Calculated properties

Within r²SCAN+rVV10 with HSE06 band edges, Nd_Ba in orthorhombic Ba2AsSe3Br (No. 62) (4c site at fractional coordinates (0.16, 0.25, 0.69), growth optimized for forming this defect) (remark: further charges may be stable) is found to have a defect formation energy ΔHD,q (q = +1, EF = EV) of -0.33 eV and a defect formation energy ΔHD,q (q = -1, EF = EV) of 3.54 eV. tetragonal CdHg4Se4S (No. 119) was studied in r²SCAN+rVV10, where its shear modulus of elasticity equals 13 GPa and its Young's modulus of elasticity equals 35 GPa. a-TaZrOx (Ta:Zr = 61:39) was studied in r²SCAN+rVV10 (remark: a learned potential made the glass), where its mass per unit volume equals 6.82 g/cm3. 1T-SnS2 was studied in r²SCAN+rVV10, where its directionally averaged linear thermal expansion coefficient αL at 1000 K equals 11.9 ppm/°C. Within r2SCAN meta-GGA, La2PdGe2 (C2/m) is found to have a ρλ along the worst axis of 117 ×10⁻¹⁶ Ω m². cubic Ga2In6PtO8 (No. 225) was studied in r2SCAN meta-GGA, where its net magnetic moment μ equals 0.00 μB per atom. orthorhombic HfNi2Ge (No. 63) was studied in r2SCAN meta-GGA, where its shear modulus of elasticity equals 72.1 GPa, its Young's modulus of elasticity equals 191 GPa, its Poisson ratio equals 0.32, its theoretical density equals 10.9 g/cm3, its modulus of hydrostatic compression equals 179 GPa and its universal anisotropy index A^U equals 1.1. Within r²SCAN+rVV10, a Pt (111) coating on Y2SiO5 (001) (remark: this method failed a lab check: a work of adhesion's change between two substrates) is found to have an ideal work of separation (W_sep) of 1.13 J m⁻², a work of adhesion (limited to the metal's work of cohesion) of 1.13 J m⁻² and a Young's contact angle of 118 degrees. tetragonal CdSnAs2 (110) deposited on tetragonal CuGaTe2 (110) was studied in HSE06 hybrid DFT (remark: not checked against measurements), where its valence band offset ΔEv (positive if lower in CuGaTe2) equals -0.18 eV and its conduction band offset ΔEc (positive if lower in CuGaTe2) equals -1.20 eV. Within r2SCAN meta-GGA, Rb6Si10O23 (Amm2) is found to have a maximum e33 over all directions of 0.09 C/m2, a piezoelectric coefficient d33 maximized over crystal orientation of 1.4 pC/N, a maximum shear piezoelectric coefficient d of 3.1 pC/N, a magnitude of dh of 0.8 pC/N, a largest longitudinal piezoelectric voltage constant of 22.5 mV m/N and a highest electromechanical coupling constant K² (thickness mode) of 0.2 %. In the lab, BaTe (Fm-3m) shows a volume of 42.62 Å³/atom (diffraction). Within r²SCAN+D3, rock-salt BaTe (No. 225) is found to have an average volume per atom of 43.2 Å³/atom. Within r²SCAN+U+rVV10, tetragonal W3CuY4Ra8O24 (No. 139) is found to have a shear modulus of elasticity of 75 GPa and a Young's modulus of elasticity of 190 GPa.